r2SCAN, from the Fermi surface run on YAgIn2 [I4/mmm] finished: directionally averaged Drude plasma energy = 4.72 eV
r2SCAN+rVV10 run on Ra2IBrF2 [P4mm] finished: ab-plane effective electron mass = 0.39 m_0, me*[001] = 0.98 m_0
r2SCAN+rVV10 run on As15Se85 glass (at.%) (remark: a learned potential made the glass) finished: mass density ρm = 4.25 g/cm³
PET-OMat-S (machine-learned potential) run on EuMnSbF [Pmmn], pressurized to 3 GPa finished: lowest zone-center optical phonon frequency (negative if imaginary) = 63.76 cm^-1
r²SCAN run on Cu2CdSi0.5Ge0.5S4 [Pmn21], random alloy finished: ΔEf = -0.6 eV/atom
r2SCAN+rVV10 run on NaCaB5O6(OH)6·5H2O [P-1] finished: atomic volume = 8 Å³ per atom [experiment: volume = 8.61 Å³/atom (diffraction)]
BEEF-vdW run on kagome metal CsTi3Bi5 finished: shear modulus (isotropic average) = 13.4 GPa, Young's modulus (isotropic average) = 33.5 GPa, effective isotropic Poisson ratio = 0.250, c11 = 72.9 GPa, c12 = 30.0 GPa, c13 = 9.7 GPa
r2SCAN+rVV10 run on Pnnm RuAs2(001) on R3m MoS2(0001) finished: work of separation = 0.741 J/m2, minimum interfacial distance = 2.48 angstrom, interface dipole Δ = -0.455 eV
r2SCAN+rVV10 with HSE06 band edges run on cubic PoO2(111) contacted by orthorhombic HfTe5(010) (remark: this method failed a lab check: a barrier's change between two metals on one substrate) finished: p-type Schottky barrier height = 2.03 eV
r2SCAN+rVV10 shifted to the HSE06 gap run on Pt2SnO6 [C2/m] finished: photon energy hν at the 1 per micron onset of direct absorption = 3.76 eV, computed absorption edge offset above Eg = 0.50 eV, photon energy hν at the 10 per micron onset of direct absorption = 4.06 eV, absorption coefficient at 589 nm from direct transitions = 0.00 per μm, ideal PCE at 0.5 μm absorber thickness (direct transitions only) = 0.7 %
r2SCAN + SOC run on Ga2(TeO3)3·3H2O [R3c] finished: hole-band spin splitting = 3 meV, conduction-band spin splitting Δc = 11 meV
r2SCAN+rVV10 run on Ca2Bi2Se5 [P-3m1] finished: elastic shear modulus = 24.2 GPa, Young's modulus E = 59.9 GPa, Poisson's ratio = 0.24, crystallographic density Dx = 5.94 g/cm³, bulk modulus = 36.6 GPa, Ranganathan–Ostoja-Starzewski anisotropy index = 1.0